Computed values

HSE06 predicts that Al3BC3 [P63/mmc] has a calculated least direct gap of 3.22 eV.
r²SCAN gives Ag<sub>4</sub>Si [P-42<sub>1</sub>c] a nearest neighbours (Ag–Si) of 2.54 Å.
LDA gives CeAl2 [Fd-3m] an elastic constant C33 of 175 GPa, an elastic constant C44 of 33.5 GPa and an elastic constant C66 of 33.5 GPa.
r²SCAN predicts that MgGa<sub>2</sub>O<sub>4</sub> [Cmce] has a volume of 11 Å³ per atom.
r²SCAN gives ZrTi<sub>4</sub>N [C2/c] a reflectance (450 nm) of 54 %, a reflectance (550 nm) of 56 %, a reflectance (633 nm) of 57 % and a reflectance (650 nm) of 57 %.
HSE06 gives CsCl-type SrTe a calculated band gap of 1.1 eV. As measured, SrTe (Fm-3m) has a smallest direct gap of 3.6 eV (optical spectroscopy).
r²SCAN gives BiIn<sub>2</sub>MoO<sub>8</sub> [Cmmm] an interband ε2 (3 eV) of 2.9 and an interband ε2 (5 eV) of 2.1.
r²SCAN predicts that BaAs [P-62m] has a density of 4.844 g/cm³, a mean distance to the nearest neighbour of 2.928 Å, a lattice constant a of 8.749 Å, a lattice constant c of 6.585 Å and a mean distance from the As site to its first shell of neighbours of 2.529 Å.